First-principles data

| formula | space group | system | experiment | theory | remark | result |
|---|---|---|---|---|---|---|
| Fe4AsP | Imma | - | - | PBEsol+DMFT | not the ground state | Sommerfeld coefficient γ 82.44 mJ/(mol K²) |
| V4AlC2P | P-6m2, No. 187 | - | - | r2SCAN | - | formation energy relative to the convex hull 26 meV atom⁻¹; E_coh 5.80 eV/atom; density of states at the Fermi level 0.41 per eV per atom; band value of the electronic specific heat coefficient 7.84 mJ/(mol K²); crystal density 5.18 g/cm³ |
| Y4SiSe2 | Cmcm, No. 63 | - | - | r2SCAN+rVV10 | - | formation energy relative to the convex hull 90 meV atom⁻¹; E_coh 5.37 eV/atom; density of states at the Fermi level 0.50 per eV per atom; band value of the electronic specific heat coefficient 8.26 mJ/(mol K²); crystal density 5.08 g/cm³ |
| TaW2Mo | Imm2 | - | - | r2SCAN | - | formation energy relative to the convex hull 26 meV atom⁻¹; E_coh 7.48 eV/atom; density of states at the Fermi level 0.37 per eV per atom; band value of the electronic specific heat coefficient 3.44 mJ/(mol K²); crystal density 16.45 g/cm³; formation energy with SOC -0.096 eV/atom |
| ScPdIn2 | I4/mmm, No. 139 | - | - | r2SCAN | - | formation energy relative to the convex hull 55 meV atom⁻¹; E_coh 3.85 eV/atom; density of states at the Fermi level 0.63 per eV per atom; band value of the electronic specific heat coefficient 5.88 mJ/(mol K²); crystal density 7.83 g/cm³ |
| LaGaAl2 | Cmcm | - | - | r2SCAN | - | formation energy relative to the convex hull 31 meV atom⁻¹; E_coh 4.03 eV/atom; density of states at the Fermi level 0.30 per eV per atom; band value of the electronic specific heat coefficient 2.80 mJ/(mol K²); crystal density 4.93 g/cm³ |
| LaFe2In2B | P4/mmm | - | - | PBEsol+DMFT | - | Sommerfeld coefficient γ 21.120 mJ/(mol K²) |
| Zn2OSe | I-42d, No. 122 | - | - | r2SCAN | - | S_vib at 50 K 12.0 J/(mol K); S_vib at 100 K 37.6 J/(mol K); S_vib at 200 K 83.2 J/(mol K); S_vib at 298 K 116.8 J/(mol K); S_vib at 600 K 182.0 J/(mol K); S_vib at 1000 K 232.0 J/(mol K) |
| Pb15TiO17 | Pmm2, No. 25 | - | - | r2SCAN+rVV10 | - | S_vib at 100 K 419 J/(mol K); S_vib at 200 K 782 J/(mol K); S_vib at 298 K 1053 J/(mol K); S_vib at 600 K 1584 J/(mol K); S_vib at 1000 K 1993 J/(mol K) |
| Ti3Rh4Sn | Pmma, No. 51 | - | - | r2SCAN | - | formation energy relative to the convex hull 45 meV atom⁻¹; E_coh 5.65 eV/atom; density of states at the Fermi level 0.67 per eV per atom; band value of the electronic specific heat coefficient 12.72 mJ/(mol K²); crystal density 9.19 g/cm³; formation energy with SOC -0.759 eV/atom |
| InTe | Immm, No. 71 | - | InTe (I4/mcm): heat capacity = 50.68 J/(mol K) (298.15 K, adiabatic calorimetry), standard entropy = 105.7 J/(mol K) (298 K) | PBEsol | - | mean coefficient of linear thermal expansion at T = 300 K 22.24 10⁻⁶/K; overall Grueneisen parameter (T = 300 K) 2.378; heat capacity C_p at 300 K 51.44 J/(mol K); standard entropy at 298.15 K 99.38 J/(mol K) |
| Ag2SbSeS2 | Cmc21 | - | - | r2SCAN+rVV10 | - | formation energy relative to the convex hull 119 meV atom⁻¹; E_coh 3.09 eV/atom; density of states at the Fermi level 0.40 per eV per atom; band value of the electronic specific heat coefficient 5.70 mJ/(mol K²); crystal density 5.25 g/cm³; formation energy with SOC -0.086 eV/atom |
| CaBi2S4 | Pnma, No. 62 | - | - | r2SCAN+rVV10 | - | C_V,m at 50 K 56.7 J/(mol K); C_V,m at 100 K 113.4 J/(mol K); C_V,m at 200 K 154.0 J/(mol K); C_V,m at 298 K 164.5 J/(mol K); C_V,m at 600 K 172.2 J/(mol K); C_V,m at 1000 K 173.6 J/(mol K) |
| Mg3Zr | P4/mmm, No. 123 | - | - | r2SCAN | - | wavenumber of the lowest-lying optical phonon at the Brillouin zone centre (negative if imaginary) 140.2 cm-1; mean coefficient of linear thermal expansion at T = 300 K 13.75 10⁻⁶/K; overall Grueneisen parameter (T = 300 K) 1.240; heat capacity C_p at 300 K 95.92 J/(mol K); standard entropy at 298.15 K 120.88 J/(mol K) |
| Sr2Sb2Te | I4/mmm, No. 139 | - | - | r2SCAN+rVV10 | - | formation energy relative to the convex hull 95 meV atom⁻¹; E_coh 3.61 eV/atom; density of states at the Fermi level 0.19 per eV per atom; band value of the electronic specific heat coefficient 2.20 mJ/(mol K²); crystal density 5.48 g/cm³; formation energy with SOC -1.209 eV/atom |
| TiTa14Ru | Cmmm | - | - | r2SCAN | - | formation energy relative to the convex hull 49 meV atom⁻¹; E_coh 7.71 eV/atom; density of states at the Fermi level 1.09 per eV per atom; band value of the electronic specific heat coefficient 41.3 mJ/(mol K²); crystal density 15.79 g/cm³; formation energy with SOC -0.069 eV/atom |
| Ba5Bi3O | I4/mcm, No. 140 | - | - | r2SCAN+rVV10 | - | C_V,m at 50 K 143.1 J/(mol K); C_V,m at 100 K 188.1 J/(mol K); C_V,m at 200 K 212.4 J/(mol K); C_V,m at 298 K 218.7 J/(mol K); C_V,m at 600 K 223.2 J/(mol K); C_V,m at 1000 K 224.1 J/(mol K) |
| RhRuAl2 | Fm-3m, No. 225 | - | - | LDA | - | wavenumber of the lowest-lying optical phonon at the Brillouin zone centre (negative if imaginary) 219.6 cm-1; mean coefficient of linear thermal expansion at T = 300 K 7.496 10⁻⁶/K; overall Grueneisen parameter (T = 300 K) 1.814; heat capacity C_p at 300 K 89.64 J/(mol K); standard entropy at 298.15 K 95.08 J/(mol K) |
| Ca4Bi2O | I4/mmm | element: O | - | a learned potential, harmonic, on a structure that the potential relaxed and DFT didn't | - | ω_upper/ω_lower of the lowest phonon gap (MLIP, 1 if none) 1.04; E_ZP (ML potential) 30.9 meV atom⁻¹; vibrational contribution to the entropy at T = 298 K (ML potential) 247.8 J/(mol K); O phonon band center (MLIP) 299 cm-1; rms displacement of O along one axis at 298 K from a machine-learned potential 0.125 Å |
| MoRe | Pm-3m | - | Mo0.5Re0.5 (alloy, bcc, Im-3m): Sommerfeld coefficient = 4.4 mJ/(mol K²) (heat capacity) | r2SCAN with the coupling to phonons | - | γ (r2SCAN) 9.93 mJ/(mol K²) |
| NaTcO4 | P21/c | - | - | r2SCAN+rVV10, harmonic | - | high-to-low edge ratio of the lowest-lying vibrational band gap at the r2SCAN level (1 if no gap opens) 1.03; DFT-r2SCAN zero point energy 69.3 meV atom⁻¹; vib. entropy (298 K, r2SCAN) 146.4 J/(mol K) |
| Pd3Au2Sn2 | C2/m, No. 12 | - | - | r2SCAN | - | formation energy relative to the convex hull 67 meV atom⁻¹; E_coh 3.97 eV/atom; density of states at the Fermi level 0.35 per eV per atom; band value of the electronic specific heat coefficient 5.81 mJ/(mol K²); crystal density 12.87 g/cm³; formation energy with SOC -0.300 eV/atom |
| Ac2CoSi3 | Fmmm, No. 69 | - | - | r2SCAN | - | formation energy relative to the convex hull 9 meV atom⁻¹; E_coh 4.92 eV/atom; density of states at the Fermi level 0.43 per eV per atom; band value of the electronic specific heat coefficient 6.06 mJ/(mol K²); crystal density 7.15 g/cm³; formation energy with SOC -0.626 eV/atom |
| TbRhSi3 | I4mm, No. 107 | - | - | r2SCAN | - | formation energy relative to the convex hull 6 meV atom⁻¹; density of states at the Fermi level 0.29 per eV per atom; band value of the electronic specific heat coefficient 3.40 mJ/(mol K²); crystal density 6.82 g/cm³ |
| IrGe | Pnma | - | - | r2SCAN | - | specific heat (300 K) 0.184 J/g·K; C_el 0.8 J/(mol K) |
| TiB2 | P6/mmm, No. 191 | at the lattice parameters of CrB2 | unstrained TiB2 (P6/mmm): Sommerfeld coefficient = 1.401 mJ/(mol K²) | PBEsol+DMFT | - | Sommerfeld coefficient γ 0.873 mJ/(mol K²) |
| Sc2V2Ge2N | I4/mmm, No. 139 | - | - | r2SCAN | - | formation energy relative to the convex hull 50 meV atom⁻¹; E_coh 5.30 eV/atom; density of states at the Fermi level 0.54 per eV per atom; band value of the electronic specific heat coefficient 8.89 mJ/(mol K²); crystal density 5.28 g/cm³ |
| La3MnInS7 | P63 | - | - | r2SCAN | - | S_vib at 50 K 47 J/(mol K); S_vib at 100 K 139 J/(mol K); S_vib at 200 K 294 J/(mol K); S_vib at 298 K 402 J/(mol K); S_vib at 600 K 604 J/(mol K); S_vib at 1000 K 755 J/(mol K) |
| FeSn(BO3)2 | P-1 | - | - | r2SCAN+U | - | S_vib at 50 K 5 J/(mol K); S_vib at 100 K 28 J/(mol K); S_vib at 200 K 87 J/(mol K); S_vib at 298 K 142 J/(mol K); S_vib at 600 K 271 J/(mol K); S_vib at 1000 K 385 J/(mol K) |
| Hf4CN3 | Cmmm, No. 65 | - | - | r2SCAN | - | wavenumber of the lowest-lying optical phonon at the Brillouin zone centre (negative if imaginary) 110.5 cm-1; mean coefficient of linear thermal expansion at T = 300 K 5.928 10⁻⁶/K; overall Grueneisen parameter (T = 300 K) 1.794; heat capacity C_p at 300 K 158.16 J/(mol K); standard entropy at 298.15 K 169.84 J/(mol K) |
| MnFe | P4/mmm, No. 123 | - | - | r2SCAN | - | formation energy relative to the convex hull 62 meV atom⁻¹; E_coh 3.89 eV/atom; density of states at the Fermi level 0.42 per eV per atom; band value of the electronic specific heat coefficient 1.96 mJ/(mol K²); crystal density 7.25 g/cm³ |
| FeS | Cmme, No. 67 | - | FeS (troilite, P-62c): standard entropy = 60.29 J/(mol K) (298 K) | r2SCAN+rVV10 | - | S_vib at 50 K 5.4 J/(mol K); S_vib at 100 K 16.2 J/(mol K); S_vib at 200 K 38.0 J/(mol K); S_vib at 298 K 54.6 J/(mol K); S_vib at 600 K 87.4 J/(mol K); S_vib at 1000 K 112.4 J/(mol K) |